First-principles data

crystal, symmetry, system, theory, mean atomic volume [Å^3/atom], experiment
hexagonal Ca₂ZnGe₃, "P6₃/mmc, no. 194", -, r2SCAN, 22.2, -
orthorhombic Ba₂CuAu, "Pmc2₁, no. 26", -, r2SCAN, 32.9, -
triclinic C₄H₇ON, "P-1, no. 2", -, r²SCAN+rVV10, 7.7, "volume 8.64 Å³/atom (296 K, diffraction)"
tetragonal Co₂PdPt₅, "I4/mmm, no. 139", -1.2% uniaxial strain along [001], EAM (force field), 13.9, -